Simulation summary

At the HSE06+SOC level, hole-type charge carriers in anti-Ruddlesden-Popper Ba4Sb2O shows a Seebeck coefficient at 300 K (doping 1e+18 per cm³) of 393 μV/K, a Seebeck coefficient at 300 K (doping 1e+19 per cm³) of 206 μV/K, a Seebeck coefficient at 300 K (doping 1e+20 per cm³) of 64 μV/K and a Seebeck coefficient at 300 K (doping 1e+21 per cm³) of 25 μV/K.

According to HSE06+SOC, electron carriers in triclinic WBa3O6 (P-1) has a highest power factor over relaxation time (300 K) of 9.3 ×10¹⁰ W/(m K² s), a highest power factor over relaxation time (600 K) of 24 ×10¹⁰ W/(m K² s) and a highest power factor over relaxation time (900 K) of 34 ×10¹⁰ W/(m K² s).

According to DFT (r2SCAN), orthorhombic La3SbN2 (Pmmn) has a density of 6.37 g/cm³, an energy above competing phases of 13 meV/atom and a cohesive energy of 5.54 eV/atom.

At the DFT (r2SCAN) level, the (110) surface of Ca2CrH6 (Fm-3m) shows a work function of 2.52 eV.

According to hybrid DFT (HSE06), orthorhombic PuRbTeBr2 (Cmcm) has a theoretical least direct gap of 1.19 eV.

At the DFT (r2SCAN) level, orthorhombic ZnAu2Na2 (Immm) shows an interband ε2 (3 eV) of 2.5 and an interband ε2 (5 eV) of 3.0.

At the r²SCAN+rVV10 with HSE06 band edges level, Pnma Ca3AsN(001) on P42/mnm SnO2(100), fit 4 shows a valence offset (film less substrate) of 3.64 eV and a conduction offset (film less substrate) of 2.42 eV.

According to r²SCAN+rVV10 with HSE06 band edges, chlorine-site oxygen (O_Cl) in rhombohedral ScLiCs2Cl6 (R-3m) (18h site at (0.16, 0.84, 0.04), under the most favorable growth conditions for the defect) has a formation energy with Fermi level in mid gap of 1.18 eV.

According to MACE-MPA-0 (machine-learned potential), monoclinic In4Si3GeO14 (Pm) has a lowest optical phonon at the zone centre (negative if imaginary) of 56.22 cm⁻¹.

According to DFT (r2SCAN), orthorhombic Sn4PdRhSr2 (Amm2) has a field gradient Vzz (Rh) of -3.58 ×10²¹ V/m², a field gradient's asymmetry (Rh) of 0.03, a field gradient Vzz (Pd) of -2.64 ×10²¹ V/m², a field gradient's asymmetry (Pd) of 0.37, a quadrupole coupling size (Pd) of 42.2 MHz and a highest NQR line (Pd) of 12.3 MHz.

According to DFT (r2SCAN), hexagonal Ni2ZrYSi2 (P-6m2) has a phonon-limited resistivity at 300 K of 30.6 μΩ cm.

At the r²SCAN+rVV10 level, amorphous niobium titanium oxide (Ti/(Nb+Ti) = 0.43) (remark: a learned potential made the glass) shows a harmonic heat capacity (500 K) of 0.653 J/(g K) and a harmonic heat capacity (600 K) of 0.677 J/(g K).

According to DFT (r2SCAN), monoclinic Zr2NiSe4 (Cm) has a states at the Fermi level per eV per atom of its element (Ni 3d) of 0.058, a states at the Fermi level per eV per atom of its element (Zr 4d) of 0.066 and a states at the Fermi level per eV per atom of its element (Se 4p) of 0.012.

According to r²SCAN+U, orthorhombic PdNi2O4 (Cmmm) (at T = 300 K) has a median speed (heat carriers along the best direction) of 2.9 km/s and a median lifetime (heat carriers along the best direction) of 8.5 ps.

At the DFT (r2SCAN) level, the (010) surface of Ag3Cu4 (Cm) (6.9 Å film) shows a theoretical band gap of 0.00 eV.

According to DFT (r2SCAN), tetragonal U2Na2SiO8F2 (I4_1/amd) has an energy above hull of 0.0 meV/atom, a cohesive energy of 5.98 eV/atom, a density of 5.33 g/cm³ and a formation energy with spin-orbit coupling of -3.182 eV/atom.

According to EAM (force field), hexagonal close-packed Al has a volume of 17.0 Å³/atom. In the lab, Al (Fm-3m) shows a volume of 16.41 Å³/atom (diffraction).

According to r²SCAN+U, monoclinic Mn4NiO8 (C2/m) has a highest phonon frequency of 688 cm-1, a highest longitudinal phonon frequency at gamma of 677 cm-1, a mean phonon frequency of 405 cm-1, a Debye temperature of the mean phonon frequency of 777 K, a widest phonon gap of 0 cm-1 and a zero point energy of 75.3 meV/atom.

According to DFT (r2SCAN), monoclinic Sr2Ge3O8 (P2_1/c) has an elastic constant (C44) of 38.3 GPa, an elastic constant (C55) of 33.3 GPa, an elastic constant (C66) of 25.5 GPa, an elastic constant (C15) of 6.5 GPa, an elastic constant (C25) of -11.1 GPa and an elastic constant (C35) of -6.2 GPa.

At the PET-OMAD-S (machine-learned potential) level, orthorhombic GaScY2N4 (Cmmm) shows an energy of formation of -1.36 eV/atom.

At the DFT (r2SCAN) level, tetragonal CuPt14Mn (P4/mmm) shows an energy of formation of -0.16 eV/atom.

At the DFT (r2SCAN) level, Ba2PtAgZn (P21/m) shows a states at Fermi level with spin-orbit coupling of 0.64 per eV per atom.

At the r²SCAN+rVV10 level, monoclinic MnSb4Se7 (Cm) shows an electron mass (along b) of 0.13 m_e, an electron mass (along a) of 0.17 m_e and an electron mass (normal to the ab plane) of 14 m_e.

At the DFT (r2SCAN) level, trigonal CuPt2Ir2 (P-3m1) shows a volume of 14.2 Å³/atom.

According to DFT (r2SCAN), Zr2PtAu (P21/m) has an energy of formation of -0.89 eV/atom.

At the DFT (r2SCAN) level, scheelite-type ZrGeO4 shows a bulk over shear modulus of 2.33, a longitudinal sound speed of 7.71 km/s, a transverse sound speed of 4.03 km/s, a mean sound speed of 4.51 km/s, a Debye temperature of 613 K and a minimum lattice thermal conductivity of 1.8 W/(m K).

At the r²SCAN+SOC level, holes in Ag2ZrTe3 (C2/m) (remark: The undoped crystal's own electrons and holes change the coefficient by 10 μV/K or more up to 10¹⁹ per cm³ at 600 K and up to 10²⁰ at 900 K, and the second set's often at heavier doping and lower temperature too. Those values hang on the gap, and on giving electrons and holes the same relaxation time. r2SCAN usually makes a gap too narrow) shows a highest power factor over relaxation time (300 K) of 6.9 ×10¹⁰ W/(m K² s), a highest power factor over relaxation time (600 K) of 20 ×10¹⁰ W/(m K² s) and a highest power factor over relaxation time (900 K) of 33 ×10¹⁰ W/(m K² s).

According to r²SCAN+U and HSE06, Sr3CaMn2O8 (P4mm) has a highest polar longitudinal frequency of 779 cm-1.

According to hybrid DFT (HSE06), trigonal TaTi3Se8 (P-3m1) (in the Hf3TaSe8 lattice) has a density of states within about 0.4 eV of the Fermi level of 0.335 states/eV per atom.

According to DFT (PBEsol), hexagonal AlIn2As3 (P6_3mc) has a volume of 26.3 Å³/atom.

At the DFT (r2SCAN) level, monoclinic AcGeF7 (P2_1/m) shows a field gradient Vzz (Ac) of 25.0 ×10²¹ V/m², a field gradient's asymmetry (Ac) of 0.59, a field gradient Vzz (Ge) of -1.23 ×10²¹ V/m², a field gradient's asymmetry (Ge) of 0.54, a quadrupole coupling size (Ge) of 5.82 MHz and a highest NQR line (Ge) of 0.946 MHz.

At the DFT (r2SCAN) level, ZnIn8Bi2 (Immm) shows a permittivity at 633 nm (ε1) of -33 and a permittivity at 633 nm (ε2) of 24.